Calculated properties

Formula	Space group	System	Method	Remark	Result	measured
Na23LiGe2Si9O36	P1	-	HSE	-	volume 13.4 A^3/atom	-
WGdO4Cl	C2/m	-	r²SCAN	the magnetic order is undecided	net magnetic moment μ 0.00 μB/atom	-
Sr2Cu3Au	Fmmm	-	r²SCAN	-	interband part of Im ε(ω) at a photon energy of 3 eV 7.6; interband part of Im ε(ω) at a photon energy of 5 eV 3.1	-
InB2P3	P3m1	-	SevenNet-0 (machine-learned potential)	doubtful: the cell is unstable against strain in DFT	C44 1.79 GPa; Voigt-Reuss-Hill Poisson ratio ν_VRH 0.437	-
PtY4Te2Se	P2/m	-	r²SCAN+rVV10	-	formation energy from the elements -1.65 eV atom⁻¹	-
AgAuGe4P4	P2/c	-	PET-OMat-S (machine-learned potential)	-	formation energy from the elements 0.14 eV atom⁻¹	-
Nb2Pd	I4/mcm	-1.6% biaxial strain in the (001) plane	GGA-PBEsol	-	electronic density of states near the Fermi level (within about 0.2 eV) 1.121 states/eV per atom; total energy per atom referenced to zero strain 10.26 meV per atom; mean in-plane stress (negative in compression) -6.271 GPa	-
La-Zn-Al compound LaZn2Al2	P4/mmm	in the SrZn2Al2 lattice	GGA-PBEsol	-	lowest zone-center optical phonon frequency (negative if imaginary) 117.6 1/cm; ab-plane electron-phonon resistivity at 300 K 14.79 micro-ohm cm; 300 K lattice-scattering resistivity along c 19.95 micro-ohm cm; electron-phonon coupling constant λ 0.253; mean free path le of conduction electrons at 300 K 13.53 nm	-
La-Ir-Ag-Al compound La2IrAgAl	P2_1/m	-	r²SCAN	-	unscreened Drude ħω_p 2.84 eV; smallest principal Drude plasma energy ħω_p 2.43 eV; lowest volume plasmon energy Ep 12.61 eV; plasmonic quality factor −ε1/ε2 at 633 nm 0.13; total solar absorptance of an opaque surface 42 %; visible light transmittance of a 10 nm film 28 %	-
Hf4GaGeB2	P-6m2	on the lattice of Hf4GaGeC2	r²SCAN	-	average nearest-neighbor distance 2.438 Å; average of the 6 shortest interatomic distances from the B site 2.303 Å	-
CaTe2O5	P2_1/c	-	r²SCAN	-	Ca-projected mean phonon frequency 215 1/cm; Te-projected mean phonon frequency 179 1/cm; O-projected mean phonon frequency 413 1/cm	-
Ti-V-Ru compound TiVRu2	P4/mmm	-	r²SCAN	-	unscreened plasma frequency 5.09 eV; √⟨v_F²⟩ 4.17 ×10⁵ m/s; interconnect figure of merit ρλ 8.90 ×10⁻¹⁶ Ω m²; ħω_p,min 5.02 eV; largest principal plasma frequency 5.23 eV; ρλ product along the best axis 8.08 ×10⁻¹⁶ Ω m²	-
Pd-In compound PdIn5	P4/mmm	uniaxial strain ε = -1.5% along [110]	LDA	-	electronic density of states near the Fermi level (within about 0.2 eV) 0.369 states/eV per atom; total energy per atom referenced to zero strain 0.757 meV per atom; uniaxial tensile stress (negative in compression) -0.760 GPa	-
AgTaO3	R-3c	V on Ta's site	r²SCAN with HSE06 band edges	further charges may be stable	(+4/+3) CTL above the VBM 0.59 eV; (+4/+3) CTL below the CBM 2.78 eV; (+3/+2) CTL above the VBM 0.92 eV; (+3/+2) CTL below the CBM 2.46 eV; (+2/0) CTL above the VBM 1.01 eV; (+2/0) CTL below the CBM 2.36 eV	-
SrBi2HfS6	R3	-	MACE-MPA-0 (machine-learned potential)	-	bulk modulus K 52 GPa	-
strontium tin selenide SrSn2Se5	P-1	-	r²SCAN	-	mass density 5.25 g/cc; energy above the convex hull of competing phases 39 meV per atom; E_coh 3.49 eV atom⁻¹	-
sodium silver strontium bromide NaAgSrBr4	Imma	-	r²SCAN+rVV10	-	effective mass of holes in the c direction 1.5 m_e; mh* along b 3.3 m_e; hole effective mass along the a axis 3.8 m_e	-
Cu2Ba2P2Te2O13	C2/c	-	r²SCAN	-	net magnetic moment μ 0.00 μB/atom	-
cubic CdF2 (110)/cubic Si (110), fit 2	-	-	r²SCAN+rVV10	-	work of interfacial separation 2.09 J/m2; closest atomic contact across the interface 1.68 Å; interface dipole potential step ΔV -1.04 eV	-
barium titanium molybdenum oxide Ba3TiMoO8	R3m	-	r²SCAN	-	refractive index for light polarized perpendicular to the c axis 1.902; refractive index nc (E ∥ c) 1.927	-
Pd3Pt3Cu2	Immm	-	OFR2	-	electronic density of states near the Fermi level (within about 0.4 eV) 1.220 states/eV per atom; formation energy referenced to the P4/mmm phases of Pt3Cu and Pd3Cu -21.60 meV per atom	-
RbScO2	P4/nmm	at 3 GPa	r²SCAN	-	lowest zone-center optical phonon frequency (negative if imaginary) 75.94 1/cm; direction-averaged optical dielectric constant 3.164; isotropically averaged refractive index n(λ → ∞) 1.779; refractive index difference ne − no 0.063	-
cristobalite-type germanium dioxide	P4_12_12	-1% (100) biaxial strain	HLE17	-	calculated energy band gap 4.27 eV	unstrained GeO2 (rutile, P42/mnm): band gap 4.68 eV (10 K, optical absorption)
sodium scandium silicide NaScSi	P4/nmm	-	r²SCAN	-	volume 26.1 A^3/atom	-